Computed values

chalcopyrite MgSiAs2 (I-42d, #122) by GW (G0W0@r2SCAN) → calculated energy gap 2.17 eV [observed: band gap = 1.83 eV]
MgCa4N (Cmcm, #63) by r2SCAN+rVV10 → calculated energy gap 0.00 eV
AgCa2SbS4 (P2/m, #10) by DFT-HSE06 → calculated energy gap 1.75 eV
VSi2 (P6222, #180), on the lattice of HfSi2 by rMS-RPBEl → calculated energy gap 0.00 eV
GdAuOSe (P4/nmm) by DFT-r2SCAN → calculated energy gap 0.69 eV
MoTiS3Se (P3m1, #156), +1.5% uniaxial strain along [11-20] by GFN1-xTB (tight binding) (remark: doubtful: it relaxed to a cell whose proportions differ from the given one's by over 8%) → calculated energy gap 0.00 eV
Ba5B3O9F (Pnma, #62) by HSEsol → calculated energy gap 5.65 eV [observed: optical gap = 5.3 eV (orthorhombic, Sr5(BO3)3F type, single crystal, 300 K, optical absorption)]
PtNbTi2 (P42/mmc, #131) by DFT-r2SCAN → calculated energy gap 0.00 eV
Mo2LiNaO2Br2F8 (P-1, #2) by DD-r2SCANH with spin-orbit coupling → calculated energy gap 3.63 eV
ZnPd2Ca2 (C2/c, #15) by DFT-r2SCAN → calculated energy gap 0.00 eV
SrBr2 (P42/mnm, #136), on the lattice of CaBr2 by DFT-HSE06 → calculated energy gap 6.04 eV
Cu4Ca3Ba2Tl2O12 (I4/mmm, #139) by r2SCAN+U → calculated energy gap 0.09 eV
AgMg2La3 (P4/mmm, #123) by DFT-r2SCAN → calculated energy gap 0.00 eV
KB2BiO6 (R-3, #148) by DFT-PBEsol → calculated energy gap 1.64 eV
sillenite Bi12PbO20 by DD-RSH-CAM with spin-orbit coupling → calculated energy gap 3.84 eV
Al2CaSiN4 (Pmn21, #31) by DFT-HSE06 → calculated energy gap 4.54 eV